Computed values

With DFT-r2SCAN, we obtain for LaIrSn2 [Cmcm] (remark: metallic, and in good metals electrons carry most of the heat) a B/G of 2.58, a compressional wave velocity of 3.80 km/s, a transverse sound velocity of 1.92 km/s, a mean acoustic wave velocity of 2.15 km/s, a Debye temperature of 223 K and a minimum lattice thermal conductivity κ_min of 0.51 W/m·K. With r2SCAN + SOC, we obtain for free holes in K2SrBe2F8 [R-3m] (remark: The holes are so heavy that they may hop rather than move in bands, which the calculation assumes) a peak relaxation-time-normalized power factor at 300 K of 7.9 ×10¹⁰ W/(m K² s), a peak relaxation-time-normalized power factor at 600 K of 9.1 ×10¹⁰ W/(m K² s) and a peak relaxation-time-normalized power factor at 900 K of 9.9 ×10¹⁰ W/(m K² s). Calculations on CaAgSi3 [I4mm] with DFT-PBEsol yield a volume of 18.4 Å^3/atom. With PBEsol+DMFT, we obtain for a Hf2V2C3(001) slab [C2/m] (5.0 Å thin film) a largest lasting magnetic moment of any d shell in the paramagnetic regime of 0.351 μB, a maximum short-time (τ = 0) d-shell moment of 1.817 μB and a quasiparticle mass enhancement 1/Z of 1.199. Calculations on Zn2BeWN4 [Pmn21] with DFT-r2SCAN yield an E_hull of 23 meV atom⁻¹, an E_coh per atom of 4.82 eV atom⁻¹, a theoretical density of 7.18 g/cc and a ΔHf (incl. SOC) of -0.576 eV atom⁻¹. With r2SCAN+rVV10, we obtain for C6H6Cl2FeN2S2 [C2/c] a volume of 12.3 Å^3/atom. In experiments on it, the volume is 12.97 Å³/atom (diffraction). Calculations on rock-salt lead(II) selenide (under biaxial strain of -2.4% in the (110) plane) with PET-OMAD-S (machine-learned potential) yield a lowest zone-centre optic mode frequency (negative when imaginary) of 44.97 cm-1. With r2SCAN+rVV10, we obtain for a single antimony impurity atom in rock-salt tin(II) telluride (remark: it replaces Te) a solution enthalpy at the solid solubility limit of 0.12 eV and a solute misfit volume of -12.7 Å³ per solute atom. With DFT-r2SCAN, we obtain for NbAu [Cmme] a lowest zone-centre optic mode frequency (negative when imaginary) of 40.93 cm-1. Calculations on SrCe3Ti4O12 [Pm] with r2SCAN+U yield a net magnetization of 0.30 μB/atom. With r2SCAN+rVV10, we obtain for RbYGeS3 [P21/m] a ⟨q_Bader⟩(Rb) of 0.83 e, a ⟨q_Bader⟩(Y) of 2.02 e, a ⟨q_Bader⟩(Ge) of 0.75 e and a ⟨q_Bader⟩(S) of -1.20 e. Calculations on Tl2TeO6 [P321] (gap: HSE06, wavelength: 589, thickness: 500) with an independent-particle absorption spectrum (r2SCAN+rVV10, shifted to HSE06's gap) yield a calculated optical absorption edge minus bandgap of 0.76 eV, a refractive index at 589 nm of 2.43 and an optical birefringence at 589 nm of 0.009. Calculations on tellurium-site nitrogen in pyrite-type magnesium ditelluride with DFT-HSE06 yield a transition level ε(0/−) measured from the VBM of 0.05 eV and a transition level ε(0/−) measured down from the CBM of 1.77 eV. Calculations on manganese difluoride (MnF2) [Pbcn] with r2SCAN+U yield an E_hull of 0.0 meV atom⁻¹ and a theoretical density of 3.99 g/cc. When MnF2 (Pbcn) is measured, the density is 3.99 g/cm³ (orthorhombic high-pressure phase (II), X-ray density, X-ray diffraction). Calculations on RbPbIO6 [P6_322] with DFT-r2SCAN yield a high-frequency relative permittivity of 3.20, an ionic contribution to the dielectric constant of 4.79, a refractive index n of 1.79, a birefringence of 0.353, a normal-incidence reflectance below the band gap of 0.080 and an optical polarizability of 16.4 Å³ per formula unit. With PET-MAD-S 1.6 (machine-learned potential), we obtain for YNiIn [P-62m] a lowest zone-centre optic mode frequency (negative when imaginary) of 89.37 cm-1. Calculations on I41/a NbO2(100) on Fm-3m PbSe(110) with r2SCAN+rVV10 yield a work per unit area to separate the interface into two free surfaces of 0.69 J/m2 and a minimum atom–atom distance between film and substrate of 2.45 Å. With HSE06 + SOC, we obtain for SrZn2As2 [P-3m1] an intrinsic σ/τ along the a axis at 600 K of 0.00027 ×10¹⁸ per Ω m s, an intrinsic σ/τ along the a axis at 900 K of 0.016 ×10¹⁸ per Ω m s, a c-axis electrical conductivity per relaxation time σ/τ of the undoped material at 600 K of 5.2e-05 ×10¹⁸ per Ω m s and a c-axis electrical conductivity per relaxation time σ/τ of the undoped material at 900 K of 0.0036 ×10¹⁸ per Ω m s. With DFT-r2SCAN, we obtain for K5Nb(CN)8 [I-4] (remark: signs depend on the cell's orientation) a d31 (SHG) of 0.61 pm/V and a d14 (SHG) of -0.12 pm/V. Calculations on Y7Ni2S2 [Imm2] with DFT-r2SCAN yield an average Bader volume of Y of 20.0 Å3, an average Bader volume of Ni of 32.2 Å3 and an average Bader volume of S of 28.5 Å3. With DFT-HSE06, we obtain for CoTiF6 [C2/m] a calculated band-gap energy of 3.84 eV. Calculations on Rb3La2NpS6 [C2/m] with r2SCAN+rVV10 yield an E_hull of 0.0 meV atom⁻¹, an E_coh per atom of 4.96 eV atom⁻¹, a theoretical density of 4.47 g/cc and a ΔHf (incl. SOC) of -2.086 eV atom⁻¹. Calculations on electrons in Ca4MgAl2Si3O14 [P1] with r2SCAN + SOC yield a peak relaxation-time-normalized power factor at 300 K of 2.9 ×10¹⁰ W/(m K² s), a peak relaxation-time-normalized power factor at 600 K of 7.9 ×10¹⁰ W/(m K² s) and a peak relaxation-time-normalized power factor at 900 K of 14 ×10¹⁰ W/(m K² s). Calculations on C10H8N2O8 [P2_1/c] with r2SCAN+rVV10 yield an energy separation between the two highest valence bands of 0.00 eV.